A 2D slab of chloromagnesite (anhydrous magnesium chloride) (N = 2 layers) was studied in PBE+D3(BJ), where its cleaving energy equals 0.20 J m-2.

tetragonal CsAu₂Bi (#141) was studied in HSE, where its theoretical bandgap energy equals 0.00 eV.

Within GW (G0W0@PBE), MgO (Fm-3m) (at 6 GPa) is found to have a theoretical lowest direct band-gap energy E_dir of 7.596 eV. In experiments on MgO (rock salt, Fm-3m) at ambient pressure, the band gap is 7.83 eV.

Within r²SCAN+rVV10, rhombohedral NaLi₂Zn₃P₃ (#160) is found to have a ΔE_f of -0.51 eV/atom.

The (110) surface of TbNiSi2 (Cmcm) was studied in RPBE, where its RPBE molecular adsorption energy of N₂ equals -0.36 eV.

Within GGA-PBEsol, zinc-blende cadmium(II) selenide (biaxial ε_∥ = -1%, (001) plane) is found to have a direction-averaged hole mass m_h (harmonic mean) of 0.129 m_0, a modulus of rigidity (Hill average) of 15.14 GPa, an isotropic Young's modulus in the Voigt–Reuss–Hill (VRH) scheme of 41.44 GPa, an energy relative to the unstrained structure of 0.857 meV per atom and an avg. in-plane stress (+ = tension) of -0.457 GPa. Experiment gives CdSe (F-43m) a Young's modulus of 53 GPa (film, on GaSb (211)B substrate, nanoindentation). Experiment gives unstrained CdSe (P63mc) a hole mass of 0.6 m_e (density-of-states) and a shear modulus of 15 GPa (polycrystal, 298 K).

wurtzite GaN (P63mc) (-3% uniaxial strain along [0001]) was studied in GGA-PBEsol, where its a equals 3.204 Å, its lattice parameter c equals 5.030 Å, its crystal density equals 6.219 g/cc, its nearest-neighbor distance averaged over all atoms equals 1.930 Å, its smallest first-neighbour distance of nitrogen equals 1.930 Å and its longest N–neighbour distance in the first coordination sphere equals 1.940 Å. Experimentally, unstrained GaN (hexagonal, P63mc) has a = 3.19, c = 5.19 Å. Experimentally, unstrained GaN (wurtzite, P63mc) has a density of 6.1 g/cm³ (300 K).

Within r²SCAN+rVV10, monoclinic TaSiCl₈ (#6) is found to have a ΔE_f of -1.55 eV/atom.